Calculated properties

r²SCAN run on Pd2Ag2Au7 (Immm) finished: formation energy relative to the convex hull = 77 meV per atom, cohesive energy of the solid = 3.47 eV/atom, density of states at the Fermi level = 0.31 per eV per atom, γ_bare = 7.9 mJ/(mol K²), ρ = 15.28 g/cc, formation energy with SOC = -0.018 eV/atom
PET-MAD, harmonic, at constant volume, on a structure that the potential relaxed and DFT didn't run on SrAgNbO4 (#15) finished: lattice specific heat C_v at 298 K (harmonic phonons, ML potential) = 141.4 J/(mol K)
r2SCAN+rVV10 run on talc-1A (Mg3Si4O10(OH)2) finished: lattice vibrational entropy at 50 K = 8 J/(mol K), lattice vibrational entropy at 100 K = 40 J/(mol K), lattice vibrational entropy at 200 K = 147 J/(mol K), lattice vibrational entropy at 298 K = 256 J/(mol K), lattice vibrational entropy at 600 K = 525 J/(mol K), lattice vibrational entropy at 1000 K = 760 J/(mol K) [lab value: standard entropy 260.83 J/(mol K) (298 K)]
r²SCAN run on hexagonal Li3Sb (P63/mmc) finished: C_v(50 K) = 21.2 J/(mol K), C_v(100 K) = 47.2 J/(mol K), C_v(200 K) = 76.8 J/(mol K), C_v(298 K) = 88.0 J/(mol K), C_v(600 K) = 96.4 J/(mol K), C_v(1000 K) = 98.4 J/(mol K)
r²SCAN run on Y3MgGa (#63) finished: formation energy relative to the convex hull = 64 meV per atom, cohesive energy of the solid = 3.69 eV/atom, density of states at the Fermi level = 0.57 per eV per atom, γ_bare = 6.75 mJ/(mol K²), ρ = 4.52 g/cc
PBEsol+DMFT run on TaNbAs2 (Pc) finished: Sommerfeld coefficient γ = 0.368 mJ/(mol K²)
r²SCAN run on Ba2LaTeO6 (#12) finished: formation energy relative to the convex hull = 136 meV per atom, cohesive energy of the solid = 5.31 eV/atom, density of states at the Fermi level = 0.26 per eV per atom, γ_bare = 6.1 mJ/(mol K²), ρ = 6.33 g/cc, formation energy with SOC = -2.567 eV/atom
PBEsol+DMFT run on Rh3Sn (#221) finished: Sommerfeld coefficient γ = 10.084 mJ/(mol K²)
r2SCAN+rVV10 run on amorphous Hf18.5La17.8O63.7 (remark: a learned potential made the glass) finished: vibrational entropy at 300 K = 2.81 k_B per atom, zero-point energy per atom = 58.4 meV per atom
r²SCAN run on Fe15Co (Pm-3m) finished: C_v(50 K) = 48 J/(mol K), C_v(100 K) = 189 J/(mol K), C_v(200 K) = 323 J/(mol K), C_v(298 K) = 362 J/(mol K), C_v(600 K) = 389 J/(mol K), C_v(1000 K) = 395 J/(mol K)
r2SCAN, harmonic run on ZrNi5 (#191) finished: ratio of upper to lower edge energy of the lowest-energy phonon gap with the r2SCAN meta-GGA (taken as 1 if gapless) = 1, zero-point energy (r2SCAN) = 36.7 meV per atom, r²SCAN-calculated S_vib at 298 K = 179.4 J/(mol K)
r²SCAN run on NiIn co-doped with Cu (6 of 12 Ni sites) and Zn (4 of 12 In sites) finished: volume change relative to the constituent elements = -1.09 %, energy of formation ΔE_f = -0.120 eV/atom, energy relative to competing phases = 0.048 eV/atom
r²SCAN run on V12CoAl3 (#47) finished: formation energy relative to the convex hull = 79 meV per atom, cohesive energy of the solid = 4.64 eV/atom, density of states at the Fermi level = 1.15 per eV per atom, γ_bare = 43.5 mJ/(mol K²), ρ = 5.87 g/cc
PBEsol+DMFT run on MoO2 (#205) finished: Sommerfeld coefficient γ = 48.00 mJ/(mol K²)
r2SCAN+rVV10 run on amorphous (Ti0.62Ge0.27Zr0.11)O2 (remark: a learned potential made the glass) finished: vibrational entropy at 300 K = 2.08 k_B per atom, zero-point energy per atom = 75.8 meV per atom
r²SCAN run on amorphous cobalt-boron (71 at.% Co and 29 at.% B) (remark: a learned potential made the glass) finished: vibrational entropy at 300 K = 2.75 k_B per atom, zero-point energy per atom = 54.5 meV per atom
r²SCAN run on Hf3Zn2Al3 (#63) finished: formation energy relative to the convex hull = 53 meV per atom, cohesive energy of the solid = 4.49 eV/atom, density of states at the Fermi level = 0.36 per eV per atom, γ_bare = 6.80 mJ/(mol K²), ρ = 8.87 g/cc, formation energy with SOC = -0.394 eV/atom
r²SCAN run on MgNi5Al6 (#65) finished: formation energy relative to the convex hull = 103 meV per atom, cohesive energy of the solid = 4.38 eV/atom, density of states at the Fermi level = 0.29 per eV per atom, γ_bare = 8.3 mJ/(mol K²), ρ = 5.30 g/cc
r²SCAN run on Fe2CuAl (F-43m) finished: formation energy relative to the convex hull = 81 meV per atom, cohesive energy of the solid = 4.31 eV/atom, density of states at the Fermi level = 0.47 per eV per atom, γ_bare = 4.40 mJ/(mol K²), ρ = 6.89 g/cc
r²SCAN run on CrRu3 (#44) finished: formation energy relative to the convex hull = 39 meV per atom, cohesive energy of the solid = 5.56 eV/atom, density of states at the Fermi level = 0.80 per eV per atom, γ_bare = 7.52 mJ/(mol K²), ρ = 11.03 g/cc
r2SCAN+rVV10 run on amorphous As50Sb14Se36 (remark: a learned potential made the glass) finished: vibrational entropy at 300 K = 5.02 k_B per atom, zero-point energy per atom = 25.6 meV per atom
r²SCAN run on In8IrO8 (#225) finished: formation energy relative to the convex hull = 47 meV per atom, cohesive energy of the solid = 4.35 eV/atom, density of states at the Fermi level = 0.45 per eV per atom, γ_bare = 18.2 mJ/(mol K²), ρ = 7.62 g/cc, formation energy with SOC = -1.460 eV/atom
PBEsol run on SrWO4 (#13) finished: lowest q = 0 optical phonon frequency ν_opt (minus sign if imaginary) = 71.02 cm^-1, orientation-averaged linear thermal expansion coefficient α_L(300 K) = 14.48 ppm/K, Grüneisen parameter at 300 K = 1.487, C_P(T = 300 K) = 116.76 J/(mol K), entropy S at T = 298.15 K = 132.72 J/(mol K) [lab value: SrWO4 (I41/a): linear thermal expansion coefficient 5.86 10⁻⁶/K (in the basal plane, 303 K, quoted from Deshpande and Suryanarayana), heat capacity 125.5 J/(mol K) (298 K), standard entropy 138.07 J/(mol K) (298 K)]
r²SCAN run on LaTa2N4 (#63) finished: formation energy relative to the convex hull = 4 meV per atom, cohesive energy of the solid = 7.04 eV/atom, density of states at the Fermi level = 0.18 per eV per atom, γ_bare = 3.08 mJ/(mol K²), ρ = 10.62 g/cc, formation energy with SOC = -1.466 eV/atom
r²SCAN run on Y6TeSe2S3 (#12) finished: formation energy relative to the convex hull = 26 meV per atom, cohesive energy of the solid = 5.47 eV/atom, density of states at the Fermi level = 0.32 per eV per atom, γ_bare = 8.9 mJ/(mol K²), ρ = 5.40 g/cc, formation energy with SOC = -2.055 eV/atom
r2SCAN+rVV10 run on Ca4SbTe3 (#221) finished: formation energy relative to the convex hull = 105 meV per atom, cohesive energy of the solid = 4.01 eV/atom, density of states at the Fermi level = 0.54 per eV per atom, γ_bare = 10.16 mJ/(mol K²), ρ = 4.32 g/cc, formation energy with SOC = -1.614 eV/atom
PBEsol+DMFT run on TaWTi2Si4 (Pmm2) finished: Sommerfeld coefficient γ = 9.640 mJ/(mol K²)
r²SCAN run on Hf2Ru3Al (P4/mmm) finished: formation energy relative to the convex hull = 10 meV per atom, cohesive energy of the solid = 6.69 eV/atom, density of states at the Fermi level = 0.33 per eV per atom, γ_bare = 4.74 mJ/(mol K²), ρ = 12.12 g/cc, formation energy with SOC = -0.830 eV/atom
r²SCAN run on Pd2Si (#62) finished: formation energy relative to the convex hull = 0.0 meV per atom, cohesive energy of the solid = 4.97 eV/atom, density of states at the Fermi level = 0.19 per eV per atom, γ_bare = 1.35 mJ/(mol K²), ρ = 9.39 g/cc [lab value: Pd2Si (P-62m): Sommerfeld coefficient 1.659 mJ/(mol K²) (low-temperature specific heat), density 9.59 g/cm³]
r²SCAN run on W2NiB2 (#71) finished: formation energy relative to the convex hull = 0.0 meV per atom, cohesive energy of the solid = 7.05 eV/atom, density of states at the Fermi level = 0.29 per eV per atom, γ_bare = 3.50 mJ/(mol K²), ρ = 14.54 g/cc, formation energy with SOC = -0.444 eV/atom
r²SCAN run on Ce3ReN6 (Cmc21) finished: formation energy relative to the convex hull = 0.0 meV per atom, cohesive energy of the solid = 6.15 eV/atom, density of states at the Fermi level = 0.65 per eV per atom, γ_bare = 15.2 mJ/(mol K²), ρ = 7.46 g/cc, formation energy with SOC = -1.324 eV/atom
r²SCAN run on Y2MnRuSi2 (#115) finished: formation energy relative to the convex hull = 7 meV per atom, cohesive energy of the solid = 5.29 eV/atom, density of states at the Fermi level = 0.38 per eV per atom, γ_bare = 5.34 mJ/(mol K²), ρ = 5.70 g/cc